Calculated properties

PdTcF6 (#148) was studied in DFT-r2SCAN, where its Curie point Tc equals 285 K, its MFA critical temperature Tc equals 404 K, its ΘCW equals -404 K, its magnon bandwidth W equals 106 meV, its spin-wave stiffness coefficient equals 896 meV Å² and its exchange stiffness A equals 3.3 pJ/m. rock-salt EuO was studied in r2SCAN+U, where its Curie point Tc equals 146 K, its MFA critical temperature Tc equals 177 K and its ΘCW equals 177 K. When it is measured, the Curie temperature is 67 K (rock-salt) and the Curie-Weiss temperature is 76 K.